formula & space group & functional & remark & result & expt. \\
\hline
CsKScBiTe4 & P2/m & PET-MAD-S 1.6 (machine-learned potential) & - & enthalpy of formation -1.12 eV atom⁻¹ & - \\
D023 zirconium trialuminide & - & r2SCAN+rVV10 & - & mean atomic volume 17.1 Å³/atom & volume = 17.28 Å³/atom (diffraction) \\
Y$_{3}$NiCu$_{2}$Al$_{3}$ & P31m, #157 & v2-sregTM & - & electronic DOS in a window of about ±0.4 eV centered on the Fermi energy 0.728 states/eV per atom & - \\
Sc$_{2}$BiSe & R-3m, #166 & rev-vdW-DF2 & - & softest optical mode frequency at q = 0 (negative if unstable) 116.1 cm⁻¹ & - \\
V$_{4}$Mo$_{2}$MnFe & Pmm2, #25 & HSE06 hybrid DFT & - & incompressibility 253 GPa & - \\
β-Al$_{0.25}$In$_{0.25}$Ga$_{1.5}$O$_{3}$–β-Al$_{1.25}$In$_{0.25}$Ga$_{0.5}$O$_{3}$ heterointerface grown on β-Al$_{0.5}$Ga$_{1.5}$O$_{3}$(010) & - & a dielectric-dependent hybrid+SOC & this method failed a lab check: barrier for holes & ΔE$_{v}$ (first layer relative to the second layer) 0.188 eV & - \\
D03 triiron silicide & - & BLYP & - & enthalpy of formation -0.14 eV atom⁻¹ & formation enthalpy = -93.8 kJ/mol (298 K) \\
K$_{4}$SrSi$_{3}$O$_{9}$ & Ama2, #40 & r2SCAN meta-GGA & signs depend on the cell's orientation & d33 coefficient for second-harmonic generation -0.18 pm/V; d32 coefficient for second-harmonic generation -0.16 pm/V; d31 coefficient for second-harmonic generation 0.09 pm/V & - \\